{"compound": "amorphous Ga68In32 oxide", "method": "r2SCAN+rVV10", "remark": "a learned potential made the glass", "density [g/cm³]": 5.838, "Young's modulus [GPa]": 114, "mean coordination of the cations": 4.88, "mean bond length [Å]": 1.988, "formation energy [eV/atom]": -1.93}
{"compound": "Y5Co2Rh", "space_group": "I4/mcm, No. 140", "method": "DFT-r2SCAN", "mean Bader basin volume (Y) [Å³]": 18.7, "mean Bader basin volume (Co) [Å³]": 25.7, "mean Bader basin volume (Rh) [Å³]": 39.4}
{"compound": "HfTa2Nb5N8", "space_group": "P1, No. 1", "system": "neutral N vacancy (V_N) (site 1 of 8), calculated in a cell of 32 atoms", "method": "WC", "density of states within about 0.4 eV of the Fermi level [states/eV per atom]": 0.286}
{"compound": "AgZn2AlS4", "space_group": "I-42m", "system": "F on S's site, in the growth that favours it most", "method": "r2SCAN with HSE06 band edges", "remark": "further charges may be stable", "formation energy with Fermi level in mid gap [eV]": 1.83}
{"compound": "Sc2Te3", "space_group": "P2_1/m, No. 11", "method": "r2SCAN+rVV10", "volume [Å³ per atom]": 29.9, "observed": "Sc2Te3 (Fddd): volume = 29.41 Å³/atom (298 K, diffraction)"}
{"compound": "Si", "system": "N at a substitutional site paired with B at a substitutional site (N_Si–B_Si)", "method": "DFT-HSE06", "remark": "shallow levels aren't counted", "highest stable charge [e]": 0, "lowest stable charge [e]": -1}
{"compound": "F-43m InP(110)/F-43m ZnSe(110) interface", "method": "r2SCAN+rVV10", "remark": "this method missed its lab check", "conduction offset (film less substrate) [eV]": -0.23}
{"compound": "K2CaSiS4", "space_group": "Pc, No. 7", "method": "DFT-HSE06", "net magnetic moment [μB per atom]": 0.00}